Simulation summary

At the HSE level, MnPdS2 [R-3m] shows a density of states within about 0.2 eV of the Fermi level of 0.278 states/eV per atom, a spin polarisation near the Fermi level of 4.30 % and a largest spin moment on one atom of 3.108 μB.
According to r²SCAN, the (20-21) surface of LaCo3Ga2 [P6/mmm] (ending in 2 Ga over 2 Co) has a work function of 4.02 eV.
At the r2SCAN+rVV10 level, cubic Ar(100) grown on α-B6O(01-12) shows a work of separation of 0.129 J/m², a shortest distance across of 3.55 Å and an interface dipole of -0.100 eV.
At the r²SCAN level, GaNbO4 [C2/m] (at 600 K) shows a frequency below which heat is carried in 100 nm grains (50%) of 96 cm-1 and a frequency below which heat is carried in 100 nm grains (90%) of 421 cm-1.
According to r2SCAN+rVV10 with HSE06 band edges, V(K) in K2Te3 [Pnma, #62] (in the growth that favours it most) (remark: further charges may be stable) has a formation energy with Fermi level at valence band top (charge -1) of 1.17 eV.
At the r²SCAN level, LaMgNiAl [Cmc21, #36] shows a quadrupole coupling size (Mg) of 5.22 MHz, a highest NQR line (Mg) of 1.56 MHz, a field gradient Vzz (Ni) of 9.76 ×10²¹ V/m², a field gradient's asymmetry (Ni) of 0.25, a quadrupole coupling size (Ni) of 38.2 MHz and a highest NQR line (Ni) of 19.3 MHz.
At the HSE level, Pr2Br5 [P21/m, #11] (remark: 4f moments left out) shows a sizes of the largest moments within atomic spheres (Pr) of 0.18 μB.
According to r²SCAN, Ag2SiO3 [P212121, #19] has an elastic constant (C11) of 142 GPa, an elastic constant (C12) of 90.0 GPa, an elastic constant (C13) of 92.3 GPa, an elastic constant (C22) of 111 GPa, an elastic constant (C23) of 88.0 GPa and an elastic constant (C33) of 106 GPa.
At the r²SCAN level, SrCa3O4 [Cmmm] shows a density of 3.86 g/cm³, an energy above competing phases of 29 meV/atom and a cohesive energy of 5.55 eV/atom.
According to r²SCAN, Zr3Rh2Au [P4/mmm, #123] has a wavelength (dip in reflectance) of 480 nm and a reflectance (dip in reflectance) of 32 %.
In the lab, Sn2S3 (Pnma) shows a volume of 23.28 Å³/atom (diffraction). According to r2SCAN0, ottemannite Sn2S3 has a volume of 24.9 Å³ per atom.
At the r²SCAN level, Cu3Cr4S8 [R3m] shows a field gradient Vzz (Cu) of -2.74 ×10²¹ V/m², a field gradient's asymmetry (Cu) of 0.06, a quadrupole coupling size (Cu) of 14.6 MHz and a highest NQR line (Cu) of 7.29 MHz.
According to PET-OMat-S (machine-learned potential), Cu3ScS4 [Cmmm, #65] has a lowest optical phonon at the zone centre (negative if imaginary) of -147.3 cm⁻¹.
At the DFT-LDA level, LiTiRhSn [F-43m] shows a bulk modulus of 152 GPa.
According to r2SCAN+rVV10, PtTlF6 [C2/m] has a mean distance from the Tl site to its 6 nearest neighbours of 2.698 Å.
According to G₀W₀@r2SCAN, InBi [P4/nmm, #129] (start: r²SCAN) has a lifetime of electrons at 2 eV by G0W0 of 18.0 fs, an inelastic mean free path of electrons at 2 eV by G0W0 of 18.2 nm, a lifetime of holes at 2 eV by G0W0 of 6.3 fs, an inelastic mean free path of holes at 2 eV by G0W0 of 5.4 nm and an inelastic mean free path of electrons at 5 eV by G0W0 of 2.5 nm.